Within DFT-PBEsol, Sr₄H₄Br₃Cl (No. 107) is found to have an atomic volume of 20.4 Å^3/atom. Li₄Mg₂P₂Te (No. 156) was studied in r²SCANh, where its net magnetization equals 0.00 μB per atom. Within DFT-PBE, 4H-SiC (P63mc) (+2% biaxial strain in the (0001) plane) (remark: without LO-TO splitting) is found to have a maximum zone-center phonon frequency (no LO-TO splitting) of 877 cm⁻¹. Experimentally, unstrained SiC (3C (zinc blende), F-43m) has a highest zone-centre phonon of 797.5 cm⁻¹ (292 K, FTIR reflectance). Within r²SCAN+rVV10, CaCd2As2 (P-3m1) is found to have an electron DOS mass of 0.10 m0, a minimum directional electron effective mass of 0.08 m0, a maximum directional electron effective mass of 0.21 m0, an energy separation to the next conduction band at the CBM of 0.37 eV, a valence-band DOS effective mass of 0.72 m0 and a hole effective mass in the lightest direction of 0.32 m0. ScCrN₂ (No. 166) was studied in r²SCAN+rVV10, where its crystal density equals 5.24 g cm⁻³, its E_hull (compound itself excluded from the hull) equals -23 meV/atom and its cohesive energy E_c equals 6.01 eV/atom. Within DFT-r2SCAN, Nb₆Co₁₆Ge₇ (No. 225) is found to have a formation energy from the elements of -0.21 eV/atom. Within r²SCAN+rVV10, NaInBr₂ (No. 63) is found to have an electron Fröhlich coupling constant α of 2.78, a large electron polaron binding energy of 49.1 meV, a Fröhlich polaron binding energy for holes of 47.5 meV, an average LO phonon energy of 17 meV and a static dielectric constant used in the polaron calculation of 23.9. A nanosheet of Ge₂SbScSe₅ (bilayer, parallel stacking, Se over Se) was studied in rev-vdW-DF2 (remark: doubtful), where its workfunction equals 4.28 eV.